{"formula": "Na2Zn3(SeO3)4", "sg": "C2/c", "case": "on the r2SCAN structure", "xc": "G₀W₀@r2SCAN", "calculated band gap [eV]": 6.35}
{"formula": "Y2Pd2In", "sg": "P4/mbm", "xc": "r²SCAN", "calculated band gap [eV]": 0.00}
{"formula": "silver lead neptunium oxide (Ag2Pb2NpO6)", "sg": "C2/m", "xc": "r²SCAN", "calculated band gap [eV]": 1.74}
{"formula": "Ba-Ni-Pb compound BaNiPb3", "sg": "I4mm", "case": "on the lattice of BaNiSn3", "xc": "TM", "calculated band gap [eV]": 0.00}
{"formula": "cadmium mercury telluride (CdHg3Te4)", "sg": "I-42m", "xc": "PBE0", "calculated band gap [eV]": 0.83}
{"formula": "C4H6Ag2F6O7S2", "sg": "P-1", "xc": "r2SCAN+rVV10", "calculated band gap [eV]": 3.34}
{"formula": "V-Fe compound V3Fe", "sg": "Pm-3n", "case": "on the lattice of V3Rh", "xc": "optB86b-vdW", "calculated band gap [eV]": 0.00}
{"formula": "sodium titanium molybdenum oxide (Na2TiMoO6)", "sg": "C2", "xc": "HSE", "calculated band gap [eV]": 4.13}
{"formula": "magnesium gallium oxide (MgGa2O4)", "sg": "Pnma", "xc": "GGA-PBEsol", "calculated band gap [eV]": 2.97}
{"formula": "Mg6SiAl", "sg": "P4/mmm", "xc": "M06-SX", "calculated band gap [eV]": 0.00}
{"formula": "vanadium titanium molybdenum sulfide (VTiMoS6)", "sg": "P3m1", "case": "on the lattice of WTiMoS6", "xc": "HSE06+D3(BJ)", "calculated band gap [eV]": 0.00}
{"formula": "potassium sodium plutonium oxide (KNa2PuO5)", "sg": "Immm", "xc": "HSE", "calculated band gap [eV]": 3.30}
{"formula": "tin hydride (SnH4)", "sg": "C2/c", "case": "at 1 GPa", "xc": "DD-RSH-CAM", "calculated band gap [eV]": 7.17}
{"formula": "Pb3Te2Se", "sg": "P-3m1", "xc": "HSE", "calculated band gap [eV]": 1.00}
{"formula": "Fe", "sg": "R-3m", "xc": "r²SCAN", "calculated band gap [eV]": 0.00, "expt.": "Fe (Im-3m): band gap = 0 eV (a metal, no gap)"}
{"formula": "lanthanum cobalt oxide (LaCoO3)", "sg": "Imma", "xc": "GGA-PBEsol", "calculated band gap [eV]": 0.00, "expt.": "LaCoO3 (R-3c): band gap = 0.3 eV (at an unstated temperature, by optical conductivity)"}